- Cs2NbSeBr5 [I4mm]: r2SCAN+rVV10 shifted to the HSE06 gap theoretical absorption edge offset above E_g 0.55 eV, photon energy at which the direct absorption coefficient reaches 10 μm⁻¹ 3.08 eV, coefficient of direct absorption for 589 nm light 0.00 per μm, ideal solar cell efficiency for a 0.5 μm thick absorber with direct absorption only 7.9 %
- GaNb4Si [P4/mcc]: r2SCAN C11 305 GPa, C12 128 GPa, C13 133 GPa, C33 294 GPa, C44 132 GPa, C66 121 GPa
- Cl8Cu2KV [P-1]: r2SCAN+rVV10 hole band mass in a direction inclined at 5° to [001] 7.0 m_e, effective mass of holes at 5° to the a-axis 14 m_e
- BiKLi6O6 [R-3m], at 600 K: r2SCAN grain-interior phonon thermal conductivity parallel to a at 100 nm grain size 2.8 W/(m K), intragrain lattice thermal conductivity along b for a grain size of 100 nm 2.8 W/(m K), grain-interior phonon thermal conductivity parallel to c at 100 nm grain size 3.3 W/(m K)
- β-Y2NCl3 [C2/m], at 300 K: r2SCAN grain-interior phonon thermal conductivity parallel to a at 100 nm grain size 0.88 W/(m K), intragrain lattice thermal conductivity along b for a grain size of 100 nm 5.6 W/(m K), grain-interior phonon thermal conductivity parallel to c at 100 nm grain size 1.5 W/(m K)
- Cu (111) deposited on YF3 (111): r2SCAN+rVV10 (remark: this method failed a lab check: a work of adhesion's change between two substrates) ideal work of separation (W_sep) 0.54 J m-2, adhesion work (no more than twice the surface energy of the metal) 0.54 J m-2, wetting angle θ 135 °
- MgZn3S4 [I-42m], Al on Zn's site, site 2b at 0 0 0.5, in the growth that favours it most: r2SCAN with HSE06 band edges formation energy for E_F in the middle of the band gap -0.44 eV
- Au2InY2 [P4/mbm]: r2SCAN mean atoms-in-molecules (AIM) charge on Y 1.76 e, mean atoms-in-molecules (AIM) charge on Au -1.58 e, mean atoms-in-molecules (AIM) charge on In -0.36 e
- InZr8 [I4/mmm]: LDA (remark: doubtful: it includes the strain energy of another functional's geometry) formation energy per atom -0.09 eV per atom
- C17H9Cl2NO3Pb [P-1]: r2SCAN+rVV10 effective hole mass parallel to a 2.3 m_e
- disilicon dinitride oxide [Cmc2_1], substitutional zinc impurity at the silicon site: r2SCAN with HSE06 band edges unpaired-electron count n_unp at a net charge of -1 1, unpaired-electron count n_unp at a net charge of -2 0.00
- Mo3S4Se2Te2W [P3m1]: r2SCAN+rVV10 C11 194 GPa, C13 11.2 GPa, C33 50.3 GPa, C44 15.9 GPa
- F6PbZn [R-3], +3% uniaxial strain along [1-100]: MACE-MPA-0 (machine-learned potential) volume per atom 15.8 Å3/atom [experiment: unstrained F6PbZn (R-3): volume = 13.86 Å³/atom (diffraction)]
- GeLa4OZn [Cmcm]: r2SCAN ω_p 2.37 eV, square root of the mean-square Fermi velocity 2.70 ×10⁵ m/s, bulk resistivity × electron mean free path 24.9 ×10⁻¹⁶ Ω m², lowest plasma frequency ω_p 2.26 eV, maximum plasma energy ħω_p 2.52 eV, ρλ along the most favorable axis 22.4 ×10⁻¹⁶ Ω m²
- Ag6AlF8 [P-3m1]: r2SCAN electron occupation of the 4d subshell per silver atom 9.9, barycentre of the filled part of the Ag 4d band referenced to the Fermi energy -3.11 eV, electron occupation of the 3p subshell per aluminum atom 0.5, barycentre of the filled part of the Al 3p band referenced to the Fermi energy -6.52 eV, electron occupation of the 2p subshell per fluorine atom 5.7, barycentre of the filled part of the F 2p band referenced to the Fermi energy -5.31 eV
- BCTaV [P-6m2]: PBEsol lowest optical phonon frequency at Γ (imaginary shown as negative) 249.3 cm^-1, phonon-limited basal-plane resistivity at 300 K 30.29 uOhm cm, c-axis resistivity due to electron-phonon scattering at 300 K 8.674 uOhm cm, electron-phonon coupling strength λ 0.351, electronic mean free path ℓ at 300 K 9.397 nm